Simulation summary

## orthorhombic Cu<sub>5</sub>Pd<sub>6</sub>Sc (space group Cmmm, orthorhombic)
r2SCAN results
ratio of absorption cross-section to particle volume for a small sphere suspended in water at wavelengths of 400 to 700 nm: 16 μm²/μm³
ratio of absorption cross-section to particle volume for a small sphere suspended in water at wavelengths of 700 to 1350 nm: 4.4 μm²/μm³

## monoclinic Fe<sub>2</sub>O<sub>7</sub>Ti<sub>2</sub> (space group C2/m, monoclinic)
r2SCAN+U results
incompressibility: 155 GPa

## rhombohedral BiCaLa<sub>2</sub>O<sub>6</sub> (space group R3, rhombohedral)
HSE06 results
calculated E<sub>gap</sub>: 1.20 eV

## orthorhombic AlInS<sub>4</sub>Sr (space group Cmcm, orthorhombic)
r2SCAN+rVV10 results
In 5s PDOS per atom integrated over occupied states: 0.9
centroid of the occupied In 5s PDOS (E<sub>VBM</sub> = 0): -6.17 eV
In 5p PDOS per atom integrated over occupied states: 1.5
Al 3p PDOS per atom integrated over occupied states: 1.6
S 3p PDOS per atom integrated over occupied states: 4.9
centroid of the occupied S 3p PDOS (E<sub>VBM</sub> = 0): -2.11 eV

## tetragonal AgAl<sub>5</sub>Ni<sub>4</sub> (space group P4/mmm, tetragonal)
BEEF-vdW results
calculated E<sub>gap</sub>: 0.00 eV

## monoclinic CoMoNi<sub>2</sub>Si<sub>4</sub>W (space group C2, monoclinic)
r2SCAN+SOC results
average DOS within approximately ±0.4 eV of the Fermi level: 0.456 states/eV per atom

## tetragonal Mo<sub>2</sub>Ta<sub>2</sub>W (space group I4mm, tetragonal)
PET-OMat-S (machine-learned potential) results
mean atomic volume: 16.7 Å³/atom

## rhombohedral K<sub>3</sub>S<sub>8</sub>SnY<sub>3</sub> (space group R-3m, rhombohedral)
r2SCAN+rVV10 shifted to the HSE06 gap results
refractive index at 589 nm (E ⊥ c): 2.37
index of refraction along c at a wavelength of 589 nm: 2.21

## orthorhombic Ag<sub>2</sub>CaO<sub>4</sub> (space group Pbcm, orthorhombic)
r2SCAN results
first-neighbor distance r(Ag–O): 1.99 Å
first-neighbor distance r(Ca–O): 2.36 Å

## orthorhombic CeGa<sub>3</sub>Y (space group Cmcm, orthorhombic)
r2SCAN results
resistivity–mean free path product along the worst axis: 63.5 ×10⁻¹⁶ Ω m²

## hexagonal HfMg<sub>3</sub>Zr (space group P6<sub>3</sub>mc, hexagonal)
r2SCAN results
minimum Hf–Hf interatomic distance: 3.07 Å
minimum Mg–Mg interatomic distance: 3.07 Å
minimum Zr–Zr interatomic distance: 3.07 Å

## monoclinic C<sub>5</sub>H<sub>5</sub>Cl<sub>3</sub>Ti (space group P2<sub>1</sub>/m, monoclinic), at 0.5 gigapascals
r2SCAN+D3(BJ) results
mean atomic volume: 13.5 Å³/atom
experimental value: C5H5Cl3Ti (P21/m) at ambient pressure: volume 14.71 Å³/atom (296 K, diffraction)

## orthorhombic Ru<sub>6</sub>ZnZr<sub>5</sub> (space group Immm, orthorhombic)
r2SCAN results
11 component of the elastic stiffness tensor in Voigt notation: 303 GPa
12 component of the elastic stiffness tensor in Voigt notation: 121 GPa
13 component of the elastic stiffness tensor in Voigt notation: 153 GPa
22 component of the elastic stiffness tensor in Voigt notation: 336 GPa
23 component of the elastic stiffness tensor in Voigt notation: 125 GPa
33 component of the elastic stiffness tensor in Voigt notation: 301 GPa

## monoclinic Am<sub>2</sub>O<sub>6</sub>TaY (space group P2<sub>1</sub>/c, monoclinic)
r2SCAN results
effective hole mass along a direction 3° from the a axis: 12 m_0
hole effective mass along b: 22 m_0
hole effective mass m<sub>h</sub>* at 3° from the (001) normal: 25 m_0

## monoclinic CuF<sub>6</sub>NiSr (space group C2, monoclinic)
r2SCAN+U results
V<sub>zz</sub>(Sr): -3.38 ×10²¹ V/m²
electric field gradient asymmetry η at the strontium nucleus: 0.31
abs(C<sub>Q</sub>) for Sr: 24.9 MHz
highest ν<sub>NQR</sub>(Sr): 4.12 MHz
V<sub>zz</sub>(Cu): -27.5 ×10²¹ V/m²
electric field gradient asymmetry η at the copper nucleus: 0.03

## UB4 (space group P4/mbm)
rVV10 results
E<sub>form</sub>: -0.52 eV atom⁻¹
experimental value: formation enthalpy -245.6 kJ/mol (298 K)

## orthorhombic CaIrSn<sub>2</sub> (space group Cmcm, orthorhombic), 119Sn Mössbauer parameters
r2SCAN results
isomer shift at Sn nuclei (CaSnO<sub>3</sub> or SnO<sub>2</sub> standard): 1.75 mm/s
tin quadrupole splitting Δ: -1.18 mm/s
V<sub>zz</sub>(Sn): 14.1 ×10²¹ V/m²
electric field gradient asymmetry η at the tin nucleus: 0.26

## tetragonal HfNi<sub>4</sub> (space group P4/mmm, tetragonal)
r2SCAN results
magnetic moment: 0.15 μB/atom

## cubic BaF<sub>6</sub>KLiZn (space group F-43m, cubic)
r2SCAN results
CBM effective mass: 0.60 m_0

## Ca7Ge2NbN9 (space group P21/m)
r2SCAN results
rigidity modulus: 60.2 GPa
elastic modulus (E): 150 GPa
ν: 0.25
ρ: 3.87 g/cm^3
B: 98.2 GPa
elastic anisotropy (universal index): 0.38

## orthorhombic Br<sub>3</sub>CuK<sub>2</sub> (space group Pnma, orthorhombic)
r2SCAN+rVV10 results
E_above_hull: 3 meV per atom
cohesive energy E<sub>c</sub>: 3.17 eV atom⁻¹
ρ: 3.65 g/cm^3

## orthorhombic rubidium hypophosphite (RbH<sub>2</sub>PO<sub>2</sub>) (space group Pnma, orthorhombic)
r2SCAN results
Rb phonon band center: 79 1/cm
H phonon band center: 1347 1/cm
P phonon band center: 475 1/cm
O phonon band center: 416 1/cm

## orthorhombic AsLaO<sub>2</sub>Ti (space group Cmcm, orthorhombic), p-type conduction
r2SCAN+SOC results
remark: The undoped crystal's own electrons and holes change the coefficient by 10 μV/K or more up to 10¹⁹ per cm³ at 300 K, up to 10²⁰ at 600 K and up to 10²⁰ at 900 K, and the second set's often at heavier doping and lower temperature too. Those values, of which some even have their sign reversed, hang on the overlap, and on giving electrons and holes the same relaxation time. r2SCAN can close a real gap. HSE06 gives these bands a gap of 0.04 eV
maximum PF/τ at room temperature: 4.3 ×10¹⁰ W/(m K² s)
maximum PF/τ at 600 K: 8.2 ×10¹⁰ W/(m K² s)
maximum PF/τ at 900 K: 8.3 ×10¹⁰ W/(m K² s)

## HfMo2O8 (space group P-31c), Mo on Hf's site, site 2b at 0 0 0
r2SCAN+rVV10 with HSE06 band edges results
(+/2+) level relative to the valence band maximum: 2.30 eV
(+/2+) level's depth below the conduction band minimum: 2.36 eV
(0/+) level relative to the valence band maximum: 2.84 eV
donor ionization energy (0/+): 1.82 eV
acceptor ionization energy (-/0): 3.57 eV
(-/0) level's depth below the conduction band minimum: 1.10 eV